First-principles data

PBEsol+DMFT run on NiRhPdGa (F-43m), (001) plane strained biaxially by +2% finished: Sommerfeld coefficient γ = 35.496 mJ/(mol K²)
a learned potential, quasi-harmonic to first order, at constant pressure, without any electrons' part, on a structure that the potential relaxed and DFT didn't run on ordered Ta0.5Nb0.5Os4 (C2) finished: molar heat capacity C_p at room temperature using a machine-learning force field = 119.5 J/(mol K)
r²SCAN run on gamma-Ba4Ta2O9 (P63/m) finished: equilibrium volume at room temperature = 17.86 Å^3/atom, density ρ at room temperature = 6.54 g/cm^3, B_static = 81 GPa, bulk modulus B at 0 K = 80 GPa, bulk modulus B at room temperature = 78 GPa, C_p(300 K) = 310 J/(mol K) [measured: volume = 17.83 Å³/atom (diffraction)]
r²SCAN run on Sr4GeN4 (C2/c) finished: constant-volume heat capacity at 50 K = 45.9 J/(mol K), constant-volume heat capacity at 100 K = 104.4 J/(mol K), constant-volume heat capacity at 200 K = 163.8 J/(mol K), constant-volume heat capacity at 298 K = 189.9 J/(mol K), constant-volume heat capacity at 600 K = 214.2 J/(mol K), constant-volume heat capacity at 1000 K = 220.5 J/(mol K)
r²SCAN run on In2O(PO4) (P-1) finished: 50 K vibrational entropy = 12.0 J/(mol K), 100 K vibrational entropy = 41.6 J/(mol K), 200 K vibrational entropy = 102.4 J/(mol K), 298 K vibrational entropy = 152.8 J/(mol K), 600 K vibrational entropy = 265.6 J/(mol K), 1000 K vibrational entropy = 360.0 J/(mol K)
r²SCAN run on ScHfCu2 (P4/mmm) finished: E_above_hull = 44 meV per atom, E_coh per atom = 4.72 eV per atom, electronic density of states at the Fermi level N(E_F) = 0.71 per eV per atom, bare electronic specific heat coefficient γ = 6.72 mJ/(mol K²), theoretical density = 8.60 g/cm^3, DFT+SOC formation energy = -0.182 eV per atom
PBEsol+DMFT run on TaMo (Pm-3m) finished: Sommerfeld coefficient γ = 2.744 mJ/(mol K²)
PBEsol+DMFT run on CoRu3Ni4 (P4/mmm) finished: Sommerfeld coefficient γ = 61.640 mJ/(mol K²)
PBEsol+DMFT run on V3Rh3Co2 (Immm), external pressure of 4 GPa finished: Sommerfeld coefficient γ = 36.440 mJ/(mol K²)
r²SCAN run on η-Ti3NiAl2N finished: E_above_hull = 0.0 meV per atom, E_coh per atom = 5.42 eV per atom, electronic density of states at the Fermi level N(E_F) = 0.30 per eV per atom, bare electronic specific heat coefficient γ = 5.04 mJ/(mol K²), theoretical density = 4.95 g/cm^3
r²SCAN run on WCoP (P-62m) finished: E_above_hull = 9 meV per atom, E_coh per atom = 5.72 eV per atom, electronic density of states at the Fermi level N(E_F) = 0.64 per eV per atom, bare electronic specific heat coefficient γ = 4.50 mJ/(mol K²), theoretical density = 12.63 g/cm^3, DFT+SOC formation energy = -0.347 eV per atom
r²SCAN run on Sc2RuGa3 (R-3m) finished: E_above_hull = 48 meV per atom, E_coh per atom = 4.47 eV per atom, electronic density of states at the Fermi level N(E_F) = 0.61 per eV per atom, bare electronic specific heat coefficient γ = 8.64 mJ/(mol K²), theoretical density = 6.66 g/cm^3
r²SCAN run on CsNdP4O12 (P21) finished: constant-volume heat capacity at 50 K = 70 J/(mol K), constant-volume heat capacity at 100 K = 139 J/(mol K), constant-volume heat capacity at 200 K = 230 J/(mol K), constant-volume heat capacity at 298 K = 292 J/(mol K), constant-volume heat capacity at 600 K = 383 J/(mol K), constant-volume heat capacity at 1000 K = 421 J/(mol K)
r²SCAN run on Au2PdIn (F-43m) finished: E_above_hull = 34 meV per atom, E_coh per atom = 3.61 eV per atom, electronic density of states at the Fermi level N(E_F) = 0.31 per eV per atom, bare electronic specific heat coefficient γ = 2.92 mJ/(mol K²), theoretical density = 14.58 g/cm^3, DFT+SOC formation energy = -0.279 eV per atom
r²SCAN run on Au5Sn7 (C2/m) finished: E_above_hull = 66 meV per atom, E_coh per atom = 3.38 eV per atom, electronic density of states at the Fermi level N(E_F) = 0.38 per eV per atom, bare electronic specific heat coefficient γ = 10.7 mJ/(mol K²), theoretical density = 10.35 g/cm^3, DFT+SOC formation energy = -0.058 eV per atom
r²SCAN run on Pb2WO5 (C2/m) finished: constant-volume heat capacity at 50 K = 64.0 J/(mol K), constant-volume heat capacity at 100 K = 100.8 J/(mol K), constant-volume heat capacity at 200 K = 141.6 J/(mol K), constant-volume heat capacity at 298 K = 161.6 J/(mol K), constant-volume heat capacity at 600 K = 186.4 J/(mol K), constant-volume heat capacity at 1000 K = 194.4 J/(mol K)